Compound & Space group & Case & Functional & Remark & Result & experiment \\
\hline
hexagonal La$_3$BeAlS$_7$ & P6$_3$ & vacancy on the S sublattice, 6c site (0.11, 0.59, 0.28), most favorable growth conditions for this defect & r2SCAN with HSE06 band edges & further charges may be stable & formation energy with Fermi level at valence band top (charge +2) -2.67 eV; formation energy with Fermi level at valence band top (charge +1) -0.41 eV; formation energy with Fermi level at valence band top (charge 0) 2.29 eV & - \\
rhombohedral CsCu$_2$BiCl$_6$ & R-3 & at a pressure of 1.5 GPa & r²SCAN & - & lattice constant a 6.762 Å; lattice constant c 23.42 Å; density 3.661 g/cm³; mean distance to the nearest neighbour 2.367 Å; shortest distance from Cu to its first shell of neighbours 2.204 Å; longest distance from Cu to its first shell of neighbours 2.204 Å & - \\
cubic W$_3$Pt & Pm-3n & under biaxial strain of +2% in the (001) plane, other dimensions fixed & HSE & - & density of states within about 0.2 eV of the Fermi level 0.707 states/eV per atom & - \\
(201) tetragonal Ti$_4$MnGa$_3$ surface & P4/mmm & - & r²SCAN & - & surface energy 1.60 J/m² & - \\
(10-10) hexagonal Ta$_2$NiAl$_3$ surface & P6$_3$/mmc & 13.2-Å-thick slab & LDA & - & work function 4.09 eV & - \\
orthorhombic Sc$_4$RhTe & Pnma & - & r²SCAN & - & states at the Fermi level per eV per atom of its element (Sc 3d) 0.82; states at the Fermi level per eV per atom of its element (Rh 4d) 0.19; states at the Fermi level per eV per atom of its element (Te 5s) 0.006; states at the Fermi level per eV per atom of its element (Te 5p) 0.035 & - \\
Cd5S4Se & I4/m & -2% uniaxial strain along [001] & HSE & - & calculated band gap 0.90 eV & - \\
monoclinic BaMn(AsO$_4$)$_2$ & C2/m & - & r2SCAN+U and HSE06 & - & electronic permittivity 3.66; ionic permittivity 7.64; refractive index 1.91; birefringence 0.115; reflectance below the gap 0.098; electronic polarisability 18.8 Å³ per formula unit & - \\
tetragonal TaNiIrZn & I-4m2 & - & r²SCAN & - & colour CIELAB (L*) 80; colour CIELAB (a*) -3; colour CIELAB (b*) 1; colour CIELAB (C*) 3 & - \\
monoclinic HgZn$_2$Te$_3$ & Cc & holes in the valence band & HSE06+SOC & - & Seebeck coefficient at 600 K (doping 1e+18 per cm³) 541 μV/K; Seebeck coefficient at 600 K (doping 1e+19 per cm³) 344 μV/K; Seebeck coefficient at 600 K (doping 1e+20 per cm³) 163 μV/K; Seebeck coefficient at 600 K (doping 1e+21 per cm³) 52 μV/K & - \\
caesium silver bismuth chloride double perovskite & Fm-3m & - & vdW-DF-cx & - & isotropic shear modulus 10.7 GPa; isotropic Young's modulus 28.6 GPa; isotropic Poisson's ratio 0.335; elastic constant C11 48.7 GPa; elastic constant C12 18.9 GPa; elastic constant C13 18.9 GPa & C11 = 42.8 GPa (single crystal, 293 K, Brillouin light scattering), C12 = 21.2 GPa (single crystal, 293 K, Brillouin light scattering) \\
tetragonal GaBAs$_2$ & P-4m2 & at a pressure of 12 GPa & HSE & - & calculated band gap 0.97 eV & - \\
rhombohedral Ba$_2$CuReO$_6$ & R-3m & - & r²SCAN & - & electrons per atom (filled shells, Ba 5p) 5.9; band centre from the valence band top (filled shells, Ba 5p) -12.42 eV; electrons per atom (filled shells, Cu 3d) 9.6; band centre from the valence band top (filled shells, Cu 3d) -1.21 eV; electrons per atom (filled shells, Re 5d) 3.9; band centre from the valence band top (filled shells, Re 5d) -6.37 eV & - \\
orthorhombic Ba$_3$Mg$_4$Sn$_4$ & Immm & - & r²SCAN & - & elastic constant (C11) 74.6 GPa; elastic constant (C12) 28.1 GPa; elastic constant (C13) 15.6 GPa; elastic constant (C22) 67.4 GPa; elastic constant (C23) 11.9 GPa; elastic constant (C33) 93.1 GPa & - \\
orthorhombic VRu$_2$Zn & Cmcm & - & r²SCAN & - & interband ε2 (0.5 eV) 47; interband ε2 (0.75 eV) 39; interband ε2 (1 eV) 33; interband ε2 (1.25 eV) 36; interband ε2 (1.5 eV) 53; interband ε2 (2 eV) 47 & - \\
monoclinic Au$_2$Ga$_2$Se$_3$S & C2 & - & HSE & - & calculated band gap 2.28 eV & - \\